| Formula | Space group | Case | Method | Remark | Result | experiment |
|---|---|---|---|---|---|---|
| C₁₀H₁₂O₃ | P2₁ | - | HSE06 hybrid DFT | - | calculated least direct gap 5.33 eV; calculated band gap with spin-orbit coupling 5.12 eV | - |
| RhDySr₃O₆ | R3̄c | - | HSE06 hybrid DFT | 4f levels left out | calculated least direct gap 4.14 eV | - |
| beta′-MoO₃ | - | - | HSE06 hybrid DFT | - | calculated least direct gap 2.83 eV; calculated band gap with spin-orbit coupling 2.82 eV | MoO3 (orthorhombic alpha-MoO3, Pnma): smallest direct gap 3.2 eV (nanostructure, diffuse reflectance spectroscopy), band gap 3.2 eV |
| Pt₃MnO₆ | Cmmm | - | r2SCAN meta-GGA | - | calculated least direct gap 0.51 eV; calculated band gap with spin-orbit coupling 0.46 eV | - |
| V₂K₄O₅S₂ | C2/m | - | HSE06 hybrid DFT | - | calculated least direct gap 2.94 eV; calculated band gap with spin-orbit coupling 2.79 eV | - |
| Be4Si11H21 | P-1 | - | HSE06 hybrid DFT | - | calculated least direct gap 3.43 eV | - |
| MnZn₄Te₅ | P3m1 | - | HSE06 hybrid DFT | - | calculated least direct gap 2.30 eV; calculated band gap with spin-orbit coupling 2.15 eV | - |
| Rh₂PbTl₂O₆ | C2/m | - | r2SCAN meta-GGA | - | calculated least direct gap 0.98 eV; calculated band gap with spin-orbit coupling 0.71 eV | - |
| AgRb₃O₃ | P1̄ | - | HSE06 hybrid DFT | - | calculated least direct gap 2.85 eV; calculated band gap with spin-orbit coupling 2.85 eV | - |
| SrCrU2N5 | Immm | - | HSE06 hybrid DFT | - | calculated least direct gap 1.69 eV | - |
| PuAc₃Cs₃S₈ | R3̄m | - | HSE06 hybrid DFT | - | calculated least direct gap 2.09 eV | - |
| CdBe2Te3 | Cmc21 | - | r2SCAN meta-GGA | - | calculated least direct gap 2.44 eV | - |
| NaBa3NbS6 | R-3c | - | HSE06 hybrid DFT | - | calculated least direct gap 1.82 eV; calculated band gap with spin-orbit coupling 1.75 eV | - |
| La2Mn2O3Se2 | I4/mmm | - | HSE06 hybrid DFT | - | calculated least direct gap 3.04 eV; calculated band gap with spin-orbit coupling 2.50 eV | optical gap 1.56 eV (single crystal, dark exciton) |
| C₂₈H₁₈Br₄CuF₂N₂O₂ | C2 | - | HSE06 hybrid DFT | - | calculated least direct gap 2.96 eV | - |
| CoSO₄ | F4̄3m | - | HSE06 hybrid DFT | - | calculated least direct gap 4.92 eV | - |
| Cu₃K₃As₂S₆ | R32 | - | HSE06 hybrid DFT | - | calculated least direct gap 2.98 eV; density 2.24 g/cm³; energy above competing phases 109 meV/atom | - |
| beta-BiKSe₂ | - | geometry optimized at the r²SCAN+rVV10 level | G0W0 from HSE06 | - | calculated least direct gap 2.46 eV | BiKSe2 (alloy, Fm-3m): band gap 0.84 eV (diffuse reflectance) |
| VF₃ | Cmcm | - | HSE06 hybrid DFT | - | calculated least direct gap 3.15 eV | - |
| SrLaZnTaO6 | P21 | - | HSE06 hybrid DFT | - | calculated least direct gap 5.66 eV | - |
| VTl₃O₄ | P6₃ | - | HSE06 hybrid DFT | - | calculated least direct gap 3.48 eV | - |
| SrCl₂O₆ | P2₁ | - | HSE06 hybrid DFT | - | calculated least direct gap 6.54 eV | - |
| Ac3Cu2GaO9 | P-3m1 | - | HSE06 hybrid DFT | - | calculated least direct gap 1.69 eV; calculated band gap with spin-orbit coupling 1.63 eV | - |
| C₁₀H₁₈O₇ | P2₁ | - | HSE06 hybrid DFT | - | calculated least direct gap 6.65 eV; calculated band gap with spin-orbit coupling 6.63 eV | - |
| InCs₂Br₅ | I4mm | - | HSE06 hybrid DFT | - | calculated least direct gap 3.70 eV; calculated band gap with spin-orbit coupling 3.56 eV | - |
| CoRa₂F₆ | I4/mmm | - | HSE06 hybrid DFT | - | calculated least direct gap 5.04 eV; calculated band gap with spin-orbit coupling 5.03 eV | - |
| chalcopyrite CuBSe2 | I-42d | - | HSE06 hybrid DFT | - | calculated least direct gap 2.36 eV; calculated band gap with spin-orbit coupling 2.32 eV | - |
| Bi₄O₄Se₃ | Amm2 | - | HSE06 hybrid DFT | - | calculated least direct gap 1.59 eV; calculated band gap with spin-orbit coupling 0.69 eV | - |
| NpPaNa₂N₄ | P2/m | - | r2SCAN meta-GGA | - | calculated least direct gap 1.07 eV | - |
| MoMgSr₂N₄ | Pmmn | - | HSE06 hybrid DFT | - | calculated least direct gap 2.64 eV; calculated band gap with spin-orbit coupling 2.58 eV | - |
| C18H12Br2F4N2 | P-1 | - | r2SCAN+rVV10 | - | calculated least direct gap 3.44 eV | - |
| C₁₈H₈F₁₆I₂N₄ | P1̄ | - | HSE06 hybrid DFT | - | calculated least direct gap 3.24 eV; calculated band gap with spin-orbit coupling 3.14 eV; calculated least direct gap with spin-orbit coupling 3.14 eV | - |